tetragonal Zr<sub>2</sub>La<sub>2</sub>O<sub>5</sub>S<sub>2</sub> [I4/mmm], at 6 GPa
functional: r2SCANh+SOC
volume: 17.2 Å³ per atom

indium (001) grown on V<sub>3</sub>Sb (100)
functional: r2SCAN+rVV10
work of separation: 2.19 J/m²
shortest distance across: 2.75 Å
contact potential: 0.471 eV

cubic MgCo [Pm-3m]
functional: hybrid DFT (HSE06)
remark: doubtful
volume: 16.8 Å³ per atom
experiment: MgCo (Fd-3m): volume 15.57 Å³/atom (diffraction)

TiMnCo2Rh2Al2 [P-4m2]
functional: DFT (r2SCAN)
permittivity at 633 nm (ε1): 14
permittivity at 633 nm (ε2): 25

tetragonal SnCdSb<sub>2</sub> [I-42d], conduction-band electrons
functional: r2SCAN + SOC
remark: The undoped crystal's own electrons and holes change the coefficient by 10 μV/K or more up to 10¹⁸ per cm³ at 300 K, up to 10¹⁹ at 600 K and up to 10¹⁹ at 900 K, and the second set's often at heavier doping and lower temperature too. Those values hang on the gap, and on giving electrons and holes the same relaxation time. r2SCAN usually makes a gap too narrow
highest power factor over relaxation time (300 K): 11 ×10¹⁰ W/(m K² s)
highest power factor over relaxation time (600 K): 36 ×10¹⁰ W/(m K² s)
highest power factor over relaxation time (900 K): 62 ×10¹⁰ W/(m K² s)

LaPdAl2 [Cmcm], (001) surface, ending in Al over LaPd
functional: DFT (r2SCAN)
outer atoms move out from slab middle (Al): -0.19 Å

trigonal InZnNaCl<sub>6</sub> [P-31c]
functional: r2SCAN+rVV10
nearest neighbours (Zn–Cl): 2.46 Å
nearest neighbours (In–Cl): 2.52 Å
nearest neighbours (Na–Cl): 2.79 Å

monoclinic Zn<sub>3</sub>TeS<sub>2</sub> [Cc], fluorine substituting for tellurium (FTe), growth conditions most conducive to defect formation
functional: r2SCAN with HSE06 band edges
formation energy with Fermi level in mid gap: 1.07 eV